## Sr2TiO4 in P4/mmm
r2SCAN results
mass density: 4.98 g/cc
decomposition energy ΔE_d (compound minus competing phases): 24 meV/atom
cohesive energy: 6.13 eV/atom
observed: Sr2TiO4 (I4/mmm): density = 4.7 g/cm³

## sodium orthoniobate in #160
r2SCAN results
dω/dP of the highest-frequency Γ-point mode: -1.22 cm⁻¹ per GPa
mode Grüneisen parameter of the highest-frequency zone-center phonon: -0.05
dω/dP of the highest Raman-active mode: -1.22 cm⁻¹ per GPa
min. mode Gruneisen parameter at Γ (wavenumbers over 50 cm⁻¹): -0.05
bulk modulus K under hydrostatic loading: 35 GPa
frequency of the highest optical mode at q = 0 neglecting LO–TO splitting: 787 1/cm

## NaI in Fm-3m
HSE06 results
calculated VBM–CBM gap: 4.65 eV
observed: band gap = 5.8 eV

## wurtzite ZnO in P63mc
PBEsol results
calculated VBM–CBM gap: 0.68 eV
observed: band gap = 3.3 eV (298 K)

## B2 Cs1 F8 Li1 in #148
HSE06 results
calculated VBM–CBM gap: 10.08 eV

## C2 Cl1 Sc3 in #12
HSE06 results
calculated VBM–CBM gap: 0.62 eV

## sulvanite-type Cu3NbTe4
HSE06 results
calculated VBM–CBM gap: 0.45 eV

## simple cubic Bi in Pm-3m
r2SCAN+rVV10 results
volume per atom: 33.8 Å³/atom
observed: Bi (R-3m): volume = 35.38 Å³/atom (diffraction)